Computed values

## LiAlF4 (lithium tetrafluoroaluminate) (P21/c, monoclinic)
hybrid DFT (HSE06) results
mean atomic volume: 9.9 Å3/atom

## SrB3C3 clathrate
DFT (r2SCAN) results
mass per unit volume: 4.48 g/cm3
energy above the convex hull of competing phases: 391 meV atom⁻¹
atomization energy per atom: 6.14 eV/atom
D(E_F): 0.13 per eV per atom

## wolframite-type scandium tantalate
G₀W₀@r2SCAN results
smallest vertical quasi-particle gap at the G₀W₀ level with an r²SCAN reference: 6.35 eV
r2SCAN-based G0W0 direct–fundamental gap difference: 0.00 eV

## LiMn(O2)(PO4) (P42/m, tetragonal), transition: Néel
r2SCAN+U linear response, Monte Carlo results
antiferromagnetic ordering temperature T_N from linear-response exchange parameters: 15 K

## CsAu (Pm-3m), +0.5% biaxial strain in the (001) plane
PET-OMat-S (machine-learned potential) results
energy relative to the unstrained structure: 0.144 meV atom⁻¹
average in-plane stress (σ_xx + σ_yy)/2 (tensile > 0): 0.109 GPa

## Sc2TiBe3Si3 (P-62m, hexagonal)
DFT (r2SCAN) results
mass per unit volume: 3.24 g/cm3
atomization energy per atom: 4.82 eV/atom
D(E_F): 0.36 per eV per atom

## chalcopyrite TlAgSe2
PBE0 results
mean atomic volume: 29.3 Å3/atom
observed: TlAgSe2 (P-31m): volume = 28.01 Å³/atom (diffraction)

## fcc lanthanum, -1% equibiaxial strain in (001)
CHGNet 0.3.0 (machine-learned potential) results
mean atomic volume: 37.7 Å3/atom
observed: unstrained La (Fm-3m): volume = 37.30 Å³/atom (diffraction)

## Cs2HgO2 (I4/mmm, tetragonal)
hybrid DFT (HSE06) results
calculated minimum vertical gap between the valence and conduction bands: 3.64 eV

## delta-gallium selenide, 2D sheet, thickness of 4 layers
PBE+D3(BJ) results
cleaving energy: 0.30 J m⁻²

## NaLiO (P4/nmm, tetragonal)
DFT (r2SCAN) results
formation energy: -1.66 eV/atom

## 4H polytype of SiC containing 10^19.55 Al dopant atoms/cm³ after growth at 1950 °C in a 10^−1 bar hydrogen ambient with anion share 1
HSE06 defect energies in mass action results
remark: hydrogen from H2 or its compound with the anion, whichever gives it the lower chemical potential
log10 of the hole concentration in cm⁻³: 18.36
log10 of the compensating charge density in cm⁻³: 15.66
dopant supersaturation: -0.376 eV

## Li (lithium) (Im-3m, cubic)
DFT (r2SCAN) results
λ_ep: 0.431
mean free path of electrons at room temperature: 12.93 nm
observed: Li (phase not stated): electron–phonon coupling constant = 0.4 (recommended thermodynamic lambda)

## ThPoTe3 (P4/nmm, tetragonal)
r2SCAN, from the optical spectrum results
conduction-electron plasma energy: 5.40 eV

## ScNbC2 (R-3m, rhombohedral)
DFT (r2SCAN) results
r2SCAN resistivity of a square wire of width 8 nm at room temperature: 59.7 uOhm cm

## Sr2Zn2O(BO3)2 (P-6, hexagonal)
hybrid DFT (HSE06) results
calculated E_g: 4.33 eV